- CsCl-type FeCo: the RPA on formation and cohesion (on r2SCAN's orbitals) (remark: from ferromagnetic hcp Co) random-phase-approximation (RPA) formation energy -0.12 eV atom⁻¹
- Hf3ZrO8 (I-42m): the RPA on formation and cohesion (on r2SCAN's orbitals) (remark: from hcp Zr) random-phase-approximation (RPA) formation energy -3.72 eV atom⁻¹
- CaAs2O6 (P-31m): the RPA on formation and cohesion (on r2SCAN's orbitals) (remark: from grey As) random-phase-approximation (RPA) formation energy -2.06 eV atom⁻¹
- L12 CoNi3 (Pm-3m): the RPA on formation and cohesion (on r2SCAN's orbitals) (remark: from ferromagnetic hcp Co) random-phase-approximation (RPA) formation energy -0.025 eV atom⁻¹
- C15 ScIr2: the RPA on formation and cohesion (on r2SCAN's orbitals) random-phase-approximation (RPA) formation energy -0.72 eV atom⁻¹, cohesive energy in the random-phase approximation 6.87 eV atom⁻¹ [measured: formation enthalpy -199 kJ/mol (by direct synthesis calorimetry)]